Calculations on antiperovskite Mn3InN with r²SCAN+rVV10 yield a shear modulus of 66 GPa and a Young's modulus of 164 GPa. With DFT-r2SCAN, we obtain for Sc2In2S in R-3m a shear modulus of 27 GPa and a Young's modulus of 73 GPa. Calculations on Y2Pd2Al in C2/c with DFT-r2SCAN yield a shear modulus of 32.0 GPa, a Young's modulus of 86.7 GPa, a Poisson ratio of 0.35, a density of 6.65 g/cm³, a hydrostatic bulk modulus of 97.5 GPa and a universal anisotropy index of 0.43. With DFT-r2SCAN, we obtain for ScPt2Al in Fm-3m a shear modulus of 14.2 GPa, a Young's modulus of 41.3 GPa, a Poisson ratio of 0.46, a density of 12 g/cm³, a hydrostatic bulk modulus of 169 GPa and a universal anisotropy index of 22. With DFT-r2SCAN, we obtain for GdZnSn2 in P4/nmm a shear modulus of 38.0 GPa, a Young's modulus of 95.3 GPa, a Poisson ratio of 0.25, a density of 8.10 g/cm³, a hydrostatic bulk modulus of 64.0 GPa and a universal anisotropy index of 0.36. Calculations on Fe2P in P-62m with DFT-r2SCAN yield a shear modulus of 117 GPa, a Young's modulus of 299 GPa, a Poisson ratio of 0.28, a density of 7.21 g/cm³, a hydrostatic bulk modulus of 226 GPa and a universal anisotropy index of 0.04. Measurements on it find a density of 6.8 g/cm³ (300 K) and a bulk modulus of 165 GPa (powder). With DFT-r2SCAN, we obtain for KF in Fm-3m a shear modulus of 18.2 GPa, a Young's modulus of 46.5 GPa, a Poisson ratio of 0.28, a density of 2.57 g/cm³, a hydrostatic bulk modulus of 35.4 GPa and a universal anisotropy index of 1.1. In the lab, it shows a shear modulus of 16.7 GPa (rock salt, 295 K, Hill average of single-crystal constants, ultrasonic pulse), a Young's modulus of 41 GPa, a Poisson's ratio of 0.28, a density of 2.5 g/cm³ (specific gravity) and a bulk modulus of 30.7 GPa (298 K, compressibility). With DFT-r2SCAN, we obtain for K4UO2(PO4)2 in P4_2/nmc a shear modulus of 27 GPa and a Young's modulus of 69 GPa. With DFT-r2SCAN, we obtain for HfTi8 in I4/mmm a shear modulus of 40.3 GPa, a Young's modulus of 108 GPa, a Poisson ratio of 0.34, a density of 5.78 g/cm³, a hydrostatic bulk modulus of 110 GPa and a universal anisotropy index of 2.1. With r²SCAN+rVV10, we obtain for MgIn2S4 in P-1 a shear modulus of 18.6 GPa, a Young's modulus of 48.5 GPa, a Poisson ratio of 0.30, a density of 3.82 g/cm³, a hydrostatic bulk modulus of 38.3 GPa and a universal anisotropy index of 1.1. Experimentally, MgIn2S4 (spinel, Fd-3m) has a density of 4.132 g/cm³ (X-ray density). With DFT-r2SCAN, we obtain for Nb4InSiC2 in P-6m2 a shear modulus of 95.1 GPa, a Young's modulus of 244 GPa, a Poisson ratio of 0.28, a density of 7.51 g/cm³, a hydrostatic bulk modulus of 186 GPa and a universal anisotropy index of 0.94. Calculations on SrPt3Ga2 in P6/mmm with DFT-r2SCAN yield a shear modulus of 69.5 GPa, a Young's modulus of 179 GPa, a Poisson ratio of 0.29, a density of 12.2 g/cm³, a hydrostatic bulk modulus of 140 GPa and a universal anisotropy index of 0.08. With DFT-r2SCAN, we obtain for TiMoP2 in P-3m1 a shear modulus of 121 GPa, a Young's modulus of 297 GPa, a Poisson ratio of 0.22, a density of 5.78 g/cm³, a hydrostatic bulk modulus of 171 GPa and a universal anisotropy index of 1.2. With r²SCAN+rVV10, we obtain for ZnMnCr4Te8 in F-43m a shear modulus of 25.8 GPa, a Young's modulus of 67.6 GPa, a Poisson ratio of 0.31, a density of 6.04 g/cm³, a hydrostatic bulk modulus of 59.2 GPa and a universal anisotropy index of 0.21. With DFT-r2SCAN, we obtain for PdGeRuO6 in P42nm a shear modulus of 107 GPa, a Young's modulus of 280 GPa, a Poisson ratio of 0.31, a density of 6.80 g/cm³, a hydrostatic bulk modulus of 240 GPa and a universal anisotropy index of 2.7. Calculations on YPS4 in P21/c with r²SCAN+rVV10 yield a shear modulus of 12.3 GPa, a Young's modulus of 31.6 GPa, a Poisson ratio of 0.28, a density of 2.90 g/cm³, a hydrostatic bulk modulus of 21.2 GPa and a universal anisotropy index of 3.1.